Computed values

According to PBE, inverse perovskite LiBaH₃ has a volume of 12.8 Å³/atom.
According to PET-MAD-S 1.6 (machine-learned potential), fluorite-type LuH2 (Fm-3m) (+0.75% biaxial strain in the (001) plane) has a volume of 10.4 Å³/atom. Experimentally, unstrained LuH2 (Fm-3m) has a volume of 10.62 Å³/atom (diffraction).
At the PBEsol level, K₄Li₄TeS₃ (I4mm) shows a volume of 23.2 Å³/atom.
At the r2SCAN+rVV10 level, RbKZrO₃ (C2/m) shows a volume of 16.0 Å³/atom.
At the r2SCAN+rVV10 level, B19 AuCd shows a volume of 18.4 Å³/atom. Experimentally, it has a volume of 18.27 Å³/atom (diffraction).
At the r2SCAN+rVV10 level, RbRa₄BaAg₂ (P4/mmm) shows a volume of 52.6 Å³/atom.
According to r2SCAN, Co₇Mo₉N₁₆ (P3̄m1) has a volume of 9.6 Å³/atom.
At the PBE level, fluorite-type CoSi2 (Fm-3m) shows a volume of 12.8 Å³/atom. In experiments on it, the volume is 12.87 Å³/atom (diffraction).
At the PBE level, AlBAs2 (R3m) (-1.5% biaxial strain in the (0001) plane) shows a volume of 18.3 Å³/atom.
According to r2SCAN, BiF3 (Fm-3m) has a volume of 11.6 Å³/atom. When it is measured, the volume is 12.09 Å³/atom (295 K, diffraction).
According to PBE, Hf₄V₂O₁₁ (C2/m) has a volume of 13.4 Å³/atom.
At the PBEsol level, B1 CdTe shows a volume of 27.0 Å³/atom. As measured, CdTe (F-43m) has a volume of 34.01 Å³/atom (diffraction).
According to PBE, NbW (Pm3̄m) (1/1 superlattice) has a volume of 17.1 Å³/atom.
According to PBEsol, ZrVC₂ (P4/mmm) has a volume of 10.8 Å³/atom.
According to r2SCAN, LaPt₆B₂ (P6/mmm) has a volume of 16.9 Å³/atom.
At the HSE06 level, β1-K₂ThF₆ shows a volume of 16.2 Å³/atom.
At the r2SCAN level, K2CaC2O6 (R-3m) shows a volume of 13.7 Å³/atom. Experimentally, it has a volume of 13.76 Å³/atom (diffraction).
According to r2SCAN+rVV10, BaPb3 (Pm-3m) (no spin) has a volume of 32.5 Å³/atom.
At the r2SCAN+rVV10 level, Bi₂O₂(SeO₃) (Cmc2₁) shows a volume of 15.2 Å³/atom. As measured, Bi2O2(SeO3) (Aem2) has a volume of 15.91 Å³/atom (293 K, diffraction).
According to r2SCAN, Ni₂Al₂Si (P3̄m1) has a volume of 13.0 Å³/atom.
According to PBEsol, face-centered cubic Pd ((001) plane strained biaxially by -1%) has a volume of 14.5 Å³/atom. As measured, unstrained Pd (Fm-3m) has a volume of 14.71 Å³/atom (diffraction).
According to optB88-vdW, rocksalt PbSe (Fm3̄m) has a volume of 29.8 Å³/atom. When PbSe (Fm-3m) is measured, the volume is 28.45 Å³/atom (120 K, diffraction).
At the PBE level, Nb₄CoP (P4/mcc) shows a volume of 15.7 Å³/atom. Experiment gives it a volume of 15.58 Å³/atom (diffraction).
At the r2SCAN level, D022 TiAl₃ (external pressure of 3 GPa) shows a volume of 15.2 Å³/atom.